Fe3Si (Fm-3m): calculated and measured properties

Net moment
- calculated, RPBE: 1.292 μB/atom
- calculated, BEEF-vdW: 1.315 μB/atom
- calculated, HSE06: 2.039 μB/atom
- calculated, PBE: 1.25 μB/atom
- calculated, r2SCAN: 1.637 μB/atom
- calculated, HSEsol: 2.002 μB/atom
- calculated, PBEsol: 1.196 μB/atom
- calculated, LDA+SOC: 1.201 μB/atom
- calculated, PBE+D3: 1.205 μB/atom
- calculated, LDA: 1.183 μB/atom
- calculated, vdW-DF2: 1.246 μB/atom
- calculated, revPBE+D3: 1.205 μB/atom
- calculated, revPBE: 1.193 μB/atom
- calculated, SCAN: 1.563 μB/atom
- lab: 1.2 μB/atom (roughly)
- lab: 1.15 μB (saturation moment per atom, D0_3, polycrystal, 300 K, MPMS magnetometry)

Volume
- calculated, MACE-MPA-0 (machine-learned potential): 11.2 Å³/atom
- calculated, rVV10: 11.07 Å³/atom
- calculated, LDA: 10.23 Å³/atom
- calculated, PBE0: 12.18 Å³/atom
- calculated, HSE06: 11.85 Å³/atom
- calculated, rMS-RPBEl: 10.79 Å³/atom
- calculated, B3LYP: 12.47 Å³/atom
- calculated, optB86b-vdW: 10.79 Å³/atom
- calculated, r2SCAN+D4: 11 Å³/atom
- calculated, PBE: 10.99 Å³/atom
- calculated, PBEsol: 10.57 Å³/atom
- calculated, r2SCAN: 11.1 Å³/atom
- calculated, r2SCANh: 11.28 Å³/atom
- calculated, revTPSS: 10.57 Å³/atom
- lab: 11.24 Å³/atom (diffraction)
- lab: 11.34 Å³/atom (diffraction)

Heat capacity at 300 K
- calculated, r2SCAN: 94.8 J/(K mol Fe3Si)
- lab: 23.5 cal/(mol K) (heat capacity, 298 K)

Shear modulus
- calculated, PBE: 95.35 GPa
- calculated, vdW-DF3-opt2: 103 GPa
- calculated, MACE-MPA-0 (machine-learned potential): 86.82 GPa
- calculated, rVV10: 97.94 GPa
- calculated, PBE0: 83.9 GPa
- calculated, r2SCAN+D3: 60.1 GPa
- calculated, r2SCAN: 50 GPa
- calculated, PBEsol: 111.6 GPa
- calculated, LDA: 117 GPa
- calculated, BLYP: 73.8 GPa
- calculated, HSE06: 78.5 GPa
- calculated, revPBE: 89.4 GPa
- calculated, optB88-vdW: 94.5 GPa
- calculated, optB86b-vdW: 103 GPa
- lab: 88 GPa (experimental value quoted from Rausch and Kayser)

Band gap
- calculated, PBEsol: 0.00 eV
- calculated, r2SCAN: 0.00 eV
- calculated, TM: 0.00 eV
- calculated, RPBE+SOC: 0.00 eV
- calculated, OFR2: 0.00 eV
- calculated, HSE06: 0.00 eV
- calculated, revTPSS: 0.00 eV
- calculated, vdW-DF2: 0.00 eV
- calculated, SCAN+rVV10: 0.00 eV
- calculated, TPSS: 0.00 eV
- calculated, AM05: 0.00 eV
- calculated, PBE: 0.00 eV
- calculated, LDA: 0.00 eV
- calculated, LDA (VWN): 0.00 eV
- lab: 0 eV (metallic, no gap)

Lattice constant a
- calculated, BEEF-vdW: 5.623 Å
- calculated, PBEsol: 5.531 Å
- calculated, RPBE: 5.647 Å
- calculated, LDA: 5.469 Å
- calculated, vdW-DF2: 5.71 Å
- calculated, vdW-DF3-opt2: 5.564 Å
- calculated, rVV10: 5.616 Å
- calculated, PBE+D3: 5.547 Å
- calculated, r2SCAN+D4: 5.604 Å
- calculated, vdW-DF-cx: 5.547 Å
- calculated, r2SCAN: 5.621 Å
- calculated, PBE: 5.602 Å
- calculated, r2SCANh: 5.65 Å
- calculated, optB88-vdW: 5.598 Å
- lab: 5.655 Å (BiF3 type (D03))
- lab: 5.65 Å (D0_3, powder XRD)
- lab: 5.653 Å (D0_3)
- lab: 5.64 Å

C44
- calculated, PBEsol: 163.7 GPa
- calculated, LDA: 175 GPa
- calculated, optB86b-vdW: 150.1 GPa
- calculated, PBE+D3: 162 GPa
- calculated, MACE-MPA-0 (machine-learned potential): 120.2 GPa
- calculated, BLYP: 110 GPa
- calculated, r2SCAN: 129 GPa
- calculated, PBE: 143.7 GPa
- calculated, AM05: 166 GPa
- calculated, PET-OMat-S (machine-learned potential): 141.7 GPa
- calculated, revPBE+D3: 172 GPa
- calculated, HSE06: -206.3 GPa
- calculated, vdW-DF-cx: 158 GPa
- calculated, SevenNet-0 (machine-learned potential): 101.4 GPa
- lab: 135 GPa (single crystal, 293 K, ultrasonic)
- lab: 135.55 GPa (DO3)

C11
- calculated, optB86b-vdW: 298.7 GPa
- calculated, LDA: 356 GPa
- calculated, PBE: 284 GPa
- calculated, BEEF-vdW: 254 GPa
- calculated, AM05: 312 GPa
- calculated, revTPSS: 326 GPa
- calculated, revPBE: 270 GPa
- calculated, HSE06: -124.2 GPa
- calculated, vdW-DF2: 241 GPa
- calculated, PET-OMat-S (machine-learned potential): 264.4 GPa
- calculated, rVV10: 275 GPa
- calculated, PBEsol: 310.6 GPa
- calculated, vdW-DF3-opt2: 304 GPa
- calculated, r2SCAN: 185.1 GPa
- lab: 232 GPa (single crystal, 293 K, ultrasonic)
- lab: 234.09 GPa (DO3)

Young's modulus
- calculated, HSE06+D3: 223 GPa
- calculated, r2SCAN0: 214 GPa
- calculated, r2SCAN: 137 GPa
- calculated, vdW-DF-cx: 281 GPa
- calculated, revPBE+D3: 297 GPa
- calculated, LDA: 307 GPa
- calculated, AM05: 293 GPa
- calculated, HSE06: 195 GPa
- calculated, PBEsol: 287.6 GPa
- calculated, optB88-vdW: 248 GPa
- calculated, PBE0: 205 GPa
- calculated, optB86b-vdW: 267.9 GPa
- calculated, vdW-DF3-opt2: 268 GPa
- calculated, PBE: 249.2 GPa
- lab: 203.07 GPa
- lab: 200 GPa (polycrystal, 293 K, flexural resonance)
- lab: 228 GPa (experimental value quoted from Rausch and Kayser)

C12
- calculated, SevenNet-0 (machine-learned potential): 102 GPa
- calculated, MACE-MPA-0 (machine-learned potential): 161.3 GPa
- calculated, HSE06: 347 GPa
- calculated, AM05: 181 GPa
- calculated, PET-OMat-S (machine-learned potential): 154.5 GPa
- calculated, r2SCAN+D3: 172 GPa
- calculated, vdW-DF-cx: 192 GPa
- calculated, revPBE: 178 GPa
- calculated, LDA: 228 GPa
- calculated, BEEF-vdW: 178 GPa
- calculated, r2SCAN: 170 GPa
- calculated, rev-vdW-DF2: 187 GPa
- calculated, PBE: 180.8 GPa
- calculated, PBEsol: 184.8 GPa
- lab: 156 GPa (single crystal, 293 K, ultrasonic)
- lab: 156.27 GPa (DO3)